Electron affinity
- praseodymium: 0.11 eV
- boron: 0.28 eV